AgCuGa2Te3S (Cm), +3% biaxial strain in the (001) plane | DFT (r2SCAN) | longest distance from Cu to its first shell of neighbours 2.278 Å | strain normal to the (001) plane -3.666 %
tetragonal PtGaO4 (I41md, tetragonal) | DFT (r2SCAN) | field gradient Vzz (Ga) 3.82 ×10²¹ V/m² | field gradient's asymmetry (Ga) 0.37 | quadrupole coupling size (Ga) 15.8 MHz | highest NQR line (Ga) 8.07 MHz
tetragonal Sr3MnTiO7 (I4mm, tetragonal), calculated at 600 K | r²SCAN+U | median free path (heat carriers) 5.4 nm | median speed (heat carriers) 3.8 km/s | median lifetime (heat carriers) 1.8 ps
LaMg3Rh8 (R3m) | DFT (r2SCAN) | elastic constant (C11) 233 GPa | elastic constant (C12) 130 GPa | elastic constant (C13) 112 GPa | elastic constant (C33) 226 GPa | elastic constant (C44) 45.1 GPa | elastic constant (C14) -19.9 GPa
NiPt (C2/m) | DFT (PBEsol) | net moment 0.5 μB/atom; vs observed: Ni0.5Pt0.5 (alloy, Fm-3m): saturation moment per atom = 0.22 μB (average moment per atom)
rhombohedral Sn5Pb2Si3 (R3m, rhombohedral), at the lattice parameters of Sn5Ge2Si3 | optB88-vdW | computed band gap 0.0 eV
K4UNb3O12 (Im-3m) | r²SCAN+U | volume 14 Å³/atom
tetragonal Zr5TiIn4 (P4/mmm, tetragonal) | DFT (r2SCAN) | shear modulus 43.5 GPa | Young's modulus 114 GPa | Poisson ratio 0.31 | density 7.36 g/cm³ | hydrostatic bulk modulus 99.6 GPa | universal anisotropy index 2.4
kieserite-type MgSeO4·H2O (C2/c, monoclinic) | DFT (r2SCAN) | nearest neighbours (H–O) 0.99 Å | nearest neighbours (Se–O) 1.63 Å | nearest neighbours (Mg–O) 2.02 Å
CaLuF5 (C2/c) | r²SCAN shifted to the HSE06 gap | onset of direct absorption at 1 per μm 9.69 eV | computed onset above band gap 0.30 eV | onset of direct absorption at 10 per μm 10.03 eV | direct absorption at 589 nm 0.00 per μm | efficiency of an ideal solar cell 0.5 μm thick by direct absorption 0.0 %
cubic YScIrCu (F-43m, cubic) | DFT (r2SCAN) | colour CIELAB (L*) 72 | colour CIELAB (a*) -3 | colour CIELAB (b*) 9 | colour CIELAB (C*) 9
orthorhombic EuCuIn4 (Cmcm, orthorhombic) | DFT (r2SCAN) | colour CIELAB (L*) 87 | colour CIELAB (a*) 1 | colour CIELAB (b*) 2 | colour CIELAB (C*) 2
tetragonal Ta4CoP (P4/mcc, tetragonal) | PBEsol + spin-orbit coupling | resistivity rise at 300 K 0.37 % per K | resistivity at 77 K 23 μΩ cm | resistivity of 8nm wire along best of three axes at 300 K 170 μΩ cm | current weighted mean free path at 300 K 3.7 nm | Drude lifetime at 300 K 14 fs | electronic thermal conductivity by Wiedemann Franz at 300 K 4.9 W/(m K)
tetragonal SrPdSn2Si (I4mm, tetragonal) | DFT (r2SCAN) | mean Bader basin volume (Sr) 19.6 Å³ | mean Bader basin volume (Pd) 24.3 Å³ | mean Bader basin volume (Sn) 25.2 Å³ | mean Bader basin volume (Si) 23.1 Å³
hexagonal TiCu2 (P6/mmm, hexagonal) | EAM (force field) | bulk modulus 103 GPa
orthorhombic Rb4LiSc2CuP4 (I222, orthorhombic) | r²SCAN+rVV10 | density 3.36 g/cm³ | energy above competing phases 65 meV/atom | cohesive energy 3.46 eV/atom